First-principles data

According to r²SCAN, CdI2-type hafnium(IV) sulfide has a Tr(ε∞)/3 of 7.50, an average static dielectric constant of 24.2, an average polar optical phonon energy ħω_po of 36 meV and a ⟨ħω_ph⟩ of 27 meV. In experiments on it, the electronic permittivity is 6.3 (in the basal plane, FTIR micro-reflectance) and the static permittivity is 20.5 (CdI2 type, in the basal plane, 298 K, from oscillator fit to reflectance, infrared reflectance).
According to r²SCAN, calcium wolframate (CaWO4) in Cmc2_1 has a Tr(ε∞)/3 of 4.72. Measurements on CaWO4 (scheelite, I41/a) find an electronic permittivity of 3.75 (along c).
According to r²SCAN, Zr2Pd2InSb in I-42d has a Tr(ε∞)/3 of 19.67.
At the r2SCAN+rVV10 and r2SCAN level, W3Te4Se2 in P3m1 shows a Tr(ε∞)/3 of 13.09.